Within r2SCAN+rVV10, kurnakovite (MgB3O3(OH)5·5H2O) is found to have a shear elastic modulus of 21 GPa and a Young's modulus of 54 GPa.
orthorhombic MgAu14Sn [Amm2, orthorhombic] was studied in r²SCAN, where its total DOS at the Fermi energy calculated with SOC equals 0.32 per eV per atom.
AgAu2Sn8 [C2/m] was studied in r²SCAN, where its total DOS at the Fermi energy calculated with SOC equals 0.42 per eV per atom.
Within PBEsol, orthorhombic Au2ZnGeS4 [Pmn2_1, orthorhombic] is found to have a theoretical Eg (direct) of 0.687 eV.
tetragonal Ti6Al7 [P4/m, tetragonal] was studied in r²SCAN, where its volume equals 16.0 A^3/atom.
Within r²SCAN, beta-LaSc3(BO3)4 [R32] is found to have a phonon frequency ω of the mode with the highest Raman intensity of 329 cm^-1, an area percentage of the strongest Raman peak of 18, a Raman scattering efficiency S of the strongest mode of 33 ×10⁻⁹ per cm per sr, a Raman efficiency summed over all modes of 180 ×10⁻⁹ per cm per sr and an average ion-clamped dielectric constant of 3.50.
Within r2SCAN+rVV10, Si27.7Al14.3O20.3N37.7 glass (remark: a learned potential made the glass; this method failed its lab check; its conductivities tend to be low) is found to have an Allen-Feldman thermal conductivity at 600 K of 1.69 W m-1 K-1.
Within r2SCAN+rVV10, monoclinic Ag2HgSnTe2S2 [C2, monoclinic] (remark: may be too low, without LO-TO splitting) is found to have a highest phonon frequency ω_max of 330 cm^-1.
tetragonal LaYIr2B2N2 [P4mm, tetragonal] was studied in r²SCAN, where its occupation n_5d per La atom equals 1.6, its centroid of the occupied La 5d PDOS (EF = 0) equals -3.69 eV, its occupation n_4f per La atom equals 0.2, its centroid of the occupied La 4f PDOS (EF = 0) equals -2.77 eV, its occupation n_4d per Y atom equals 1.5 and its centroid of the occupied Y 4d PDOS (EF = 0) equals -3.45 eV.
Within vdW-DF-cx, tetragonal ordered CaZr0.5Ti0.5N2 [P4mm, tetragonal] is found to have a volume of 14.5 A^3/atom.
Within r2SCAN+rVV10, tetragonal Na2LiTaS4 [P-42m, tetragonal] is found to have an in-plane (ab) hole effective mass of 7.5 m0 and a hole effective mass along the c axis of 2.0 m0.
Within r²SCAN, tetragonal ordered SrPt2Sn1.5Si0.5 [P-4m2, tetragonal] is found to have a DOS at the Fermi level of 0.41 per eV per atom.
monoclinic BaPdO3 [C2/m, monoclinic] was studied in r²SCAN, where its occupation n_5p per Ba atom equals 5.9, its occupied Ba 5p band centre relative to the VBM equals -10.95 eV, its occupation n_4d per Pd atom equals 7.9, its occupied Pd 4d band centre relative to the VBM equals -3.92 eV, its occupation n_2p per O atom equals 5.0 and its occupied O 2p band centre relative to the VBM equals -2.65 eV.
Phosphorus on the indium site in orthorhombic Sr3In2P4 [Pnnm, orthorhombic] was studied in r2SCAN+rVV10 with HSE06 band edges (remark: further charges may be stable), where its (0/+2) defect level above the top of the valence band equals 0.64 eV, its (0/+2) defect level below the bottom of the conduction band equals 0.69 eV, its (−2/0) defect level above the top of the valence band equals 1.15 eV and its (−2/0) defect level below the bottom of the conduction band equals 0.18 eV.
Within r2SCAN + SOC, rhombohedral CuGeAsS [R3m, rhombohedral] (remark: The undoped crystal's own electrons and holes change the coefficient by 10 μV/K or more up to 10²⁰ per cm³ at 300 K, up to 10²⁰ at 600 K and up to 10²¹ at 900 K, and the second set's often at heavier doping and lower temperature too. Those values, of which some even have their sign reversed, hang on the overlap, and on giving electrons and holes the same relaxation time. r2SCAN can close a real gap. HSE06 gives these bands a gap of 0.40 eV) is found to have an intrinsic carrier concentration at 300 K of 2.7e+19 cm⁻³, an intrinsic carrier concentration at 600 K of 6.5e+19 cm⁻³ and an intrinsic carrier concentration at 900 K of 1.2e+20 cm⁻³.
Strontium incorporated on the yttrium sublattice (site 3 of 3) in monoclinic LaY5Sb6 [C2/m, monoclinic] (1 in every 15 substituted) was studied in SevenNet-0 (machine-learned potential), where its energy of substitution equals 0.58 eV.
Within r²SCAN, tetragonal Ca2Ag3AlSn4 [P-4m2, tetragonal] is found to have an imaginary part of the interband dielectric function at 3 eV of 17 and an imaginary part of the interband dielectric function at 5 eV of 4.5.
trigonal K3WCl2F6 [P-3m1, trigonal] was studied in r2SCAN+U shifted to the HSE06 gap, where its long-wavelength refractive index equals 1.57, its optical permittivity ε_opt equals 2.48, its refractive index n (λ = 589 nm) equals 1.60, its optical birefringence (λ → ∞) equals 0.001, its optical birefringence at 589 nm equals 0.004 and its direct-transition absorption onset at α = 1 × 10⁴ cm⁻¹ equals 3.35 eV.
Within BEEF-vdW, rhombohedral Hg4Cd3Se2Te5 [R3m, rhombohedral] is found to have an E_f of -0.23 eV/atom.
Electrons in quartz-type BAsO4 [P3121] was studied in r2SCAN + SOC, where its thermopower at 300 K for a doping level of 1e+18 cm⁻³ equals -431 uV/K, its thermopower at 300 K for a doping level of 1e+19 cm⁻³ equals -238 uV/K and its thermopower at 300 K for a doping level of 1e+20 cm⁻³ equals -84 uV/K.
a film of Sr(111) on β-gallia-type Al2O3(100) was studied in r2SCAN+rVV10 with HSE06 band edges, where its Schottky barrier to the conduction band equals 1.04 eV.
rhombohedral Sc4Pt2Ga [R-3m, rhombohedral] was studied in r²SCAN, where its optical reflectivity R at 450 nm equals 36 %, its optical reflectivity R at 550 nm equals 43 %, its optical reflectivity R at 633 nm equals 49 % and its optical reflectivity R at 650 nm equals 51 %.
Within r²SCAN, fluorite-type PtAl2 [Fm-3m] is found to have an E_f of -0.97 eV/atom. Measurements on it find a formation enthalpy of -252 kJ/mol (quoted from the de Boer and Pretorius compilations).
Within MACE-MPA-0 (machine-learned potential), monoclinic V4Pd4AgAu3 [C2, monoclinic] (+1% equibiaxial strain in (001)) is found to have a volume of 15.6 A^3/atom.